Simulation summary

formula & space group & case & method & remark & result & observed \\
\hline
Ir1 Sn1 Zr1 & P$\bar{6}$2m & wavelength: 633, thickness: 10 & r2SCAN+rVV10, for the best-conducting or the mean polarisation & - & lowest plasmon excitation energy (polarization-averaged or polarized along the best-conducting direction) 17.40 eV & - \\
Nb2CSe2 & R-3m & - & r2SCAN+rVV10 & - & E$_{form}$ -0.9 eV/atom & - \\
zinc-blende GaP & F-43m & -2% biaxial strain in the (111) plane & DFT-PBEsol & - & ε$_s$ 12 & unstrained GaP (F-43m): static permittivity 11.11 \\
LaTiTaO6 & Cc & - & DFT-r2SCAN & - & mean atomic volume 13 A^3/atom & - \\
Co1 K1 O2 & R$\bar{3}$m & - & r2SCAN+U & - & mean atomic volume 11 A^3/atom & Co1 K1 O2 (P4/nmm): volume 14.36 Å³/atom (diffraction) \\
F2 O1 Ti1 & P4/mmm & - & vdW-DF3-opt2 & - & mean atomic volume 14 A^3/atom & - \\
C1 Cl2 Nb2 & R$\bar{3}$m & - & optB86b-vdW & - & E$_{form}$ -1.1 eV/atom & - \\
Al1 B2 N2 P1 & I$\bar{4}$m2 & +2.4% equibiaxial strain in (001) & DFT-PBEsol & - & mean atomic volume 10 A^3/atom & - \\
B1 In1 P1 Sb1 & P3m1 & - & DFT-r2SCAN & - & ρ 5.603 g/cm³; mean nearest-neighbour distance 2.226 Å; a-axis lattice constant 3.201 Å; c 9.296 Å; mean first-shell distance at the Sb site 2.350 Å & - \\
Bi1 S4 Sb1 Tl2 & Pm & - & DFT-r2SCAN & - & ρ 6.66 g/cm³; cohesive energy per atom 3.03 eV/atom & - \\
γ-TiCu & P4/nmm & - & DFT-PBEsol & - & in-plane ρ$_0$ × λ (⊥ c) 9.405 10⁻¹⁶ Ω m²; ρλ product along [001] 13.95 10⁻¹⁶ Ω m² & - \\
Al9 Ba1 Fe2 & P6/mmm & - & DFT-r2SCAN & - & ρ 3.76 g/cm³; formation energy with respect to competing phases -14 meV/atom; cohesive energy per atom 3.91 eV/atom; DOS at the Fermi level 0.46 per eV per atom & density 3.64 g/cm³ (single crystal, measured density) \\
Al2 Mo1 Rh1 & P4/mmm & - & DFT-r2SCAN & - & lowest optical phonon frequency at Γ (imaginary shown as negative) 77.53 cm⁻¹ & - \\
fcc Ca & Fm$\bar{3}$m & pressurized to 1.5 GPa & WC & doubtful: the average over energy may be far from the value at the Fermi level itself, and can even change the other way & electronic DOS in a window of about ±0.2 eV centered on the Fermi energy 1.225 states/eV per atom & - \\
C4 Hf3 Nb1 & Pm$\bar{3}$m & - & DFT-PBEsol & - & E$_{form}$ -0.9 eV/atom & - \\
cristobalite-type BAsO$_4$ & I$\bar{4}$ & pressurized to 3 GPa & DFT-PBEsol & - & electron effective mass 0.66 mₑ & - \\